We ran the learned potential PET-MAD, at its own relaxed structure and not DFT's on Li2Mg2Te3 in R-3m and found that its V_0 (MLIP-relaxed structure) is 29.23 Å³/atom, its formation energy ΔE_f with structures relaxed and evaluated by a machine-learned interatomic potential is -1.042 eV atom⁻¹ and its MLIP energy above competing phases (MLIP-relaxed structures) is 94 meV/atom. We ran r²SCAN on TiKrCl3 in P63/mmc and found that its density is 2.50 g/cm3, its energy above the convex hull of competing phases is 5 meV/atom and its atomization energy per atom is 3.26 eV atom⁻¹. We ran Stillinger-Weber (force field) on beta-HgS in F-43m and found that its average volume per atom is 25.1 Å³/atom. When HgS (F-43m) is measured, the volume is 25.05 Å³/atom (diffraction). We ran r²SCAN on NaCeNi2P2 in P-3m1 and found that its average volume per atom is 17.6 Å³/atom. We ran r2SCAN+U on K8Ni2Mo3O16 in P-1 and found that its calculated direct gap E_g^dir is 2.01 eV. We ran r²SCAN on ScOsIr2 in P4/mmm and found that its density is 17.07 g/cm3, its atomization energy per atom is 7.00 eV atom⁻¹ and its electronic DOS g(E_F) is 0.85 per eV per atom. When a 2D sheet of SnBiSbTe4 in R3m (layer count 1) is calculated with HSEsol, the calculated minimum vertical band gap is 1.068 eV. We ran r²SCAN on NaGdCl4 in P-1 and found that its average volume per atom is 25.7 Å³/atom. When potassium tetrafluorocuprate(II) in Fmmm is calculated with DFT-LDA (remark: not the ground state), the calculated bandgap energy is 0.00 eV. We ran GGA-PBEsol on MoZr3N4 in P-6m2 and found that its formation energy per atom is -1.43 eV atom⁻¹. We ran GGA-PBEsol on Cu3Ni in P-6m2 (fixed Ru3Ni cell) and found that its density of electronic states g(E) within roughly 0.2 eV on either side of the Fermi level is 0.637 states/eV per atom and its Fermi-surface average of v_F is 4.609 10⁵ m/s. When AgAl3 in P4/mmm is calculated with GGA-PBE, the average volume per atom is 16.8 Å³/atom. When Pb2TaS2 in R-3m is calculated with vdW-DF-cx, the formation energy per atom is -0.69 eV atom⁻¹. When TiSiC2 in P-4m2 (+1% biaxial strain parallel to (110)) is calculated with GGA-PBEsol, the average volume per atom is 11.7 Å³/atom. We ran r2SCAN+rVV10 on lead difluoride in P-62c and found that its density is 8.68 g/cm3, its energy above the convex hull of competing phases is 5 meV/atom and its atomization energy per atom is 4.18 eV atom⁻¹. Experimentally, PbF2 (phase not stated) has a density of 8.24 g/cm³ (298 K) and a cohesive energy of 3.51 eV per atom (heats of formation). When a neutral Ta vacancy in VTaC2 in R-3m (28-atom cell, from the pure elements) is calculated with PET-OMat-S (machine-learned potential), the formation enthalpy is 3.79 eV. When Li2Fe2(PO4)(P2O7) in Amm2 is calculated with r2SCAN+U, the highest magnetic moment on any atom is 3.77 μB, the magnetization is 0.00 T and the lowest energy among non-FM spin configurations, referenced to FM is -6 meV per magnetic atom. When Ba2TiSnO6 in Amm2 is calculated with HSE, the calculated direct gap E_g^dir is 4.29 eV. When the (100) facet of AcIr3B in Pm-3m is calculated with r2SCAN+rVV10, the E_vac − E_F is 2.73 eV. When Ge substituting for P (4-fold site) in gamma-P3N5 in Imm2 (1 in 12) is calculated with PET-OMat-S (machine-learned potential), the substitution energy is 2.86 eV. When YGa2N3 in Immm is calculated with PET-OMAD-S (machine-learned potential), the isotropic shear modulus μ (Hill approximation) is 81.41 GPa, the Young's modulus E in the Hill approximation is 213.8 GPa, the polycrystalline Poisson's ratio ν (Hill average) is 0.313, the polycrystalline longitudinal sound velocity is 6.687 km s⁻¹, the v_t (polycrystal) is 3.488 km s⁻¹ and the Debye temperature from elastic constants is 519.6 K. We ran r2SCAN+U on hollandite-type KCr4O8 and found that its magnetic moment per atom is 0.69 Bohr magnetons per atom. When it is measured, the saturation moment per atom is 0.68 μB. When alpha-hafnium nitride bromide is calculated with G₀W₀@r2SCAN, the calculated difference between the direct and fundamental G0W0 band gaps without excitonic effects is 0.00 eV. When Na2F in P-3m1 is calculated with GGA-PBEsol, the formation energy per atom is -1.71 eV atom⁻¹.